Simulation summary

We ran r²SCAN on tetragonal Ni2Rh5Pt (I4/mmm, #139) and found that its mean atomic volume is 13 A^3/atom. When monoclinic Y8Cu4MnFe3O20 (Pm, #6) is calculated with r²SCAN+U, the mean atomic volume is 14 A^3/atom. When monoclinic Na3La2CeTe6 (C2/m, #12) is calculated with r²SCAN+rVV10, the mean atomic volume is 34 A^3/atom. When tetragonal Ca2HBr2F (P4_2/nmc, #137) is calculated with r²SCAN+rVV10, the mean atomic volume is 20 A^3/atom. When Sr2GaSbO6 (P21/c) is calculated with r²SCAN, the mean atomic volume is 12 A^3/atom. When LiTl3Co2Cl8 (P-3m1) is calculated with r²SCAN+U+rVV10, the mean atomic volume is 26 A^3/atom. We ran r²SCAN on triclinic CsCa(N3)3·H2O (P-1, #2) and found that its mean atomic volume is 15 A^3/atom. When C4H5BrN2O (P-1) (-1% biaxial strain in the (001) plane) is calculated with rVV10, the mean atomic volume is 11 A^3/atom. In experiments on unstrained C4H5BrN2O (P-1), the volume is 11.53 Å³/atom (293 K, diffraction). We ran AM05 on rhombohedral Ag3Au3O4 (R-3m, #166) and found that its mean atomic volume is 16 A^3/atom. When triclinic C41H35FeNP2 (P1, #1) is calculated with r²SCAN+rVV10, the mean atomic volume is 10 A^3/atom. When trigonal PtTiAl3 (P3m1, #156) is calculated with EAM (force field), the mean atomic volume is 18 A^3/atom. We ran r²SCAN+rVV10 on trigonal AuSbTe3 (P-3m1, #164) and found that its mean atomic volume is 28 A^3/atom. We ran GGA-PBEsol on MgZn2Te3 (Cc) and found that its mean atomic volume is 30 A^3/atom. We ran r²SCAN on Cs2RbSnF6 (R-3m) and found that its mean atomic volume is 24 A^3/atom. When trigonal CV2 (P-3m1, #164) is calculated with r²SCAN, the mean atomic volume is 11 A^3/atom. In experiments on CV2 (Pbcn), the volume is 10.99 Å³/atom (diffraction). When B1 CrN is calculated with GGA-PBEsol, the mean atomic volume is 8 A^3/atom. Experimentally, CrN (Fm-3m) has a volume of 8.92 Å³/atom (diffraction). We ran r²SCAN on YCo2BC (Cmcm) and found that its mean atomic volume is 11 A^3/atom. We ran r²SCAN on Nb5Si3 (I4/mcm) and found that its mean atomic volume is 16 A^3/atom. Measurements on it find a volume of 16.03 Å³/atom (diffraction). When orthorhombic Ba2BiRhO5 (Ima2, #46) is calculated with r²SCAN+rVV10, the mean atomic volume is 16 A^3/atom. When monoclinic Cs4Sn2Br3Cl9 (Cm, #8) is calculated with r²SCAN, the mean atomic volume is 33 A^3/atom. When Ta3Nb4Co6 (R-3m) is calculated with r²SCAN, the mean atomic volume is 14 A^3/atom. We ran vdW-DF-cx on tetradymite-type Sb2SeTe2 (-2% biaxial strain parallel to (11-20)) and found that its mean atomic volume is 30 A^3/atom. As measured, unstrained Sb2SeTe2 (R-3m) has a volume of 30.32 Å³/atom (302 K, diffraction). We ran r²SCAN on hexagonal SmNiP (P6_3/mmc, #194) and found that its mean atomic volume is 18 A^3/atom. When orthorhombic ScPd8Bi2 (Immm, #71) is calculated with r²SCAN, the mean atomic volume is 18 A^3/atom. We ran r²SCAN+U on trigonal NaLiUCl6 (P-31c, #163) and found that its mean atomic volume is 26 A^3/atom. When rhombohedral Ag4Te3S8 (R-3m, #166) is calculated with r²SCAN, the mean atomic volume is 23 A^3/atom. We ran TM on orthorhombic FePtPd3Ir3 (Pmm2, #25) (parallel spin configuration) and found that its mean atomic volume is 14 A^3/atom. When triclinic C9H8BrNO2 (P-1, #2) is calculated with HSE06+D3, the mean atomic volume is 11 A^3/atom. Experiment gives it a volume of 11.08 Å³/atom (296 K, diffraction). We ran r²SCAN on monoclinic MgZn3Te4 (Pm, #6) and found that its mean atomic volume is 30 A^3/atom. When rhombohedral Mg4Pd3Cd (R-3m, #166) is calculated with HSE, the mean atomic volume is 17 A^3/atom. When rhombohedral Ta2Mn3Co (R-3m, #166) is calculated with r²SCAN, the mean atomic volume is 14 A^3/atom. We ran PET-OMAD-S (machine-learned potential) on tetragonal TiIrRhIn (I-4m2, #119) (-0.5% biaxial strain parallel to (001)) and found that its mean atomic volume is 15 A^3/atom.